Calculated properties

Within DFT-PBEsol, D022 VAl3 (I4/mmm) (at 6 GPa) is found to have a volume per atom of 13.8 Å³/atom.
Within SevenNet-0 (machine-learned potential), MgO₃Zn₂ (P3m1, trigonal) (pressure: 2 GPa) is found to have a volume per atom of 12.2 Å³/atom.
Within DFT-PBE, RhBe (Pm-3m) is found to have a volume per atom of 10.7 Å³/atom.
CoO₂ (I4/m, tetragonal) was studied in r2SCAN+rVV10, where its volume per atom equals 10.2 Å³/atom. Experiment gives CoO2 (Cm) a volume of 10.12 Å³/atom (diffraction).